Computed values

r2SCAN+rVV10 predicts that LiSbP2Se6 (P-31c) has a mean atomic volume of 25.0 Å³/atom.
DFT-r2SCAN gives W2HgAsS3 (P-6m2) a mean atomic volume of 28.4 Å³/atom.
r2SCAN+rVV10 gives Ga2RaH (P3m1) a mean atomic volume of 22.7 Å³/atom.
In the lab, BAs (F-43m) at ambient pressure shows a volume of 13.63 Å³/atom (diffraction). PBE+D3(BJ) gives cubic boron arsenide (P = 3 GPa) a mean atomic volume of 13.3 Å³/atom.
DFT-PBEsol gives Mg3Ni2Al2O8 (C2/m) a mean atomic volume of 9.2 Å³/atom.
DFT (LDA) predicts that GaSrGeH (P3m1) ((0001) plane strained biaxially by +1.5%) has a mean atomic volume of 18.4 Å³/atom.
In experiments on unstrained BP (F-43m), the volume is 11.68 Å³/atom (diffraction). PBE+D3(BJ) predicts that cubic boron phosphide (-1% uniaxial deformation along [111]) has a mean atomic volume of 11.3 Å³/atom.
As measured, Mg2BaSi2 (I4/mmm) has a volume of 23.98 Å³/atom (diffraction). DFT-PBEsol predicts that Mg2BaSi2 (I4/mmm) has a mean atomic volume of 23.2 Å³/atom.
DFT-r2SCAN gives LaCs3F6 (R-3) a mean atomic volume of 25.9 Å³/atom.
DFT-PBEsol gives TlRb2IBr2 (P-3m1) a mean atomic volume of 34.8 Å³/atom.
DFT-PBE gives Rh2GdSi2 (I4/mmm) a mean atomic volume of 16.7 Å³/atom.
r2SCAN+SOC predicts that Cu2TaTi (P-6m2) has a mean atomic volume of 14.8 Å³/atom.
DFT-r2SCAN predicts that CSi7 (P3m1) has a mean atomic volume of 17.6 Å³/atom.
r2SCAN+U predicts that V3Ba2Rb2F12 (R-3m) has a mean atomic volume of 14.8 Å³/atom.
DFT-PBE predicts that SrBr (Fm-3m) has a mean atomic volume of 33.6 Å³/atom.
MACE-MPA-0 (machine-learned potential) gives NiPd (P4/nmm) (4 + 4 superlattice) a mean atomic volume of 13.2 Å³/atom.
Experiment gives TlY (Pm-3m) a volume of 26.39 Å³/atom (diffraction). DFT-PBEsol gives TlY (R-3m) a mean atomic volume of 26.1 Å³/atom.
Experiment gives NiZr2 (I4/mcm) a volume of 18.32 Å³/atom (diffraction). DFT-PBEsol predicts that NiZr2 (I4/mcm) has a mean atomic volume of 17.7 Å³/atom.
DFT (LDA) gives CuAu-ordered InGaP2 (P-4m2) a mean atomic volume of 22.0 Å³/atom.
PET-MAD-S 1.6+D3(BJ) (machine-learned potential) gives Ga2AlSb3 (I-4m2) a mean atomic volume of 28.6 Å³/atom.
r2SCAN+rVV10 gives NaMnCd3P3 (Pm) a mean atomic volume of 21.4 Å³/atom.
DFT-PBE gives KCuMn3Se4 (Cmme) a mean atomic volume of 25.9 Å³/atom.
DFT-r2SCAN predicts that YScMgCd (F-43m) has a mean atomic volume of 24.5 Å³/atom.
DFT-r2SCAN gives ThK2F6 (P-62m) a mean atomic volume of 15.8 Å³/atom.